silver lead plutonium oxide (AgPb₂PuO₆) (R3, #146) was studied in r2SCAN, where its electron DOS effective mass equals 24 m_e, its effective density of states in the conduction band at 300 K equals 2.9e+21 cm⁻³, its energy separation to the next conduction band of the same spin equals 0.01 eV, its hole mass equals 5.7 m_e, its hole density-of-states effective mass equals 10 m_e and its effective DOS N_v (T = 300 K) equals 8.1e+20 cm⁻³. Within r2SCAN+U, barium calcium cobalt oxide (Ba₂CaCo₂O₆) (R3̄m, #166) is found to have an electron DOS effective mass of 41 m_e, an effective density of states in the conduction band at 300 K of 6.5e+21 cm⁻³, an energy separation to the next conduction band of the same spin of 0.00 eV, a hole mass of 2.2 m_e, a hole density-of-states effective mass of 5.5 m_e and an effective DOS N_v (T = 300 K) of 3.2e+20 cm⁻³. Cs3NaNp2O9 (P-3m1) was studied in r2SCAN, where its electron DOS effective mass equals 34 m_e, its effective density of states in the conduction band at 300 K equals 5e+21 cm⁻³, its E_CB2 − E_CB1 equals 0.00 eV, its hole mass equals 3.3 m_e, its hole density-of-states effective mass equals 6.8 m_e and its effective DOS N_v (T = 300 K) equals 4.4e+20 cm⁻³. Within r2SCAN+rVV10, Rb₅OBrCl₂ (Immm, #71) is found to have an electron DOS effective mass of 0.43 m_e, an effective density of states in the conduction band at 300 K of 7.1e+18 cm⁻³, an E_CB2 − E_CB1 of 1.63 eV, a hole mass of 1.3 m_e, a hole density-of-states effective mass of 6.7 m_e and an effective DOS N_v (T = 300 K) of 4.4e+20 cm⁻³. Within r2SCAN, LiZnPS4 (I-4) is found to have an electron DOS effective mass of 1.4 m_e, an effective density of states in the conduction band at 300 K of 4.3e+19 cm⁻³, an E_CB2 − E_CB1 of 0.96 eV, a hole mass of 1.2 m_e, a hole density-of-states effective mass of 1.9 m_e and an effective DOS N_v (T = 300 K) of 6.4e+19 cm⁻³. DyKSiS₄ (P2₁, #4) was studied in r2SCAN, where its electron DOS effective mass equals 2.3 m_e, its effective density of states in the conduction band at 300 K equals 8.8e+19 cm⁻³, its E_CB2 − E_CB1 equals 0.39 eV, its hole mass equals 2.0 m_e, its hole density-of-states effective mass equals 3.7 m_e and its effective DOS N_v (T = 300 K) equals 1.8e+20 cm⁻³. CsAgPuS3 (Cmcm) was studied in r2SCAN+rVV10, where its electron DOS effective mass equals 6.5 m_e, its effective density of states in the conduction band at 300 K equals 4.2e+20 cm⁻³, its energy separation to the next conduction band of the same spin equals 0.00 eV, its E_CBM(opposite spin) − E_CBM equals 1.32 eV, its hole mass equals 1.8 m_e and its hole density-of-states effective mass equals 1.9 m_e. Within r2SCAN, sodium aluminum sulfide (Na₃AlS₃) (P2₁/c, #14) is found to have an electron DOS effective mass of 0.33 m_e, an effective density of states in the conduction band at 300 K of 4.7e+18 cm⁻³, an E_CB2 − E_CB1 of 0.82 eV, a hole mass of 5.5 m_e, a hole density-of-states effective mass of 8.1 m_e and an effective DOS N_v (T = 300 K) of 5.8e+20 cm⁻³. Measurements on WSe2 (monolayer, P63/mmc) find a hole mass of 0.45 m_e (monolayer, temperature dependence of Shubnikov-de Haas oscillation amplitude). Within r2SCAN+rVV10, 3R-WSe₂ is found to have an electron DOS effective mass of 1.8 m_e, an effective density of states in the conduction band at 300 K of 6.1e+19 cm⁻³, an E_CB2 − E_CB1 of 0.96 eV, a hole mass of 0.84 m_e, a hole density-of-states effective mass of 0.84 m_e and an effective DOS N_v (T = 300 K) of 1.9e+19 cm⁻³. NdTbH2I4 (P-6m2) was studied in r2SCAN+rVV10, where its electron DOS effective mass equals 4.2 m_e, its effective density of states in the conduction band at 300 K equals 2.2e+20 cm⁻³, its E_CB2 − E_CB1 equals 0.36 eV, its hole mass equals 1.5 m_e, its hole density-of-states effective mass equals 2.1 m_e and its effective DOS N_v (T = 300 K) equals 7.8e+19 cm⁻³. Within r2SCAN, gadolinium molybdenum oxide (Gd₆MoO₁₂) (R3̄, #148) is found to have an electron DOS effective mass of 13 m_e, an effective density of states in the conduction band at 300 K of 1.2e+21 cm⁻³, an energy separation to the next conduction band of the same spin of 0.04 eV, a hole mass of 5.7 m_e, a hole density-of-states effective mass of 15 m_e and an effective DOS N_v (T = 300 K) of 1.5e+21 cm⁻³. Within r2SCAN, CaSn2F6 (C2/c) is found to have an electron DOS effective mass of 6.0 m_e, an effective density of states in the conduction band at 300 K of 3.7e+20 cm⁻³, an E_CB2 − E_CB1 of 0.12 eV, a hole mass of 1.5 m_e, a hole density-of-states effective mass of 2.1 m_e and an effective DOS N_v (T = 300 K) of 7.4e+19 cm⁻³.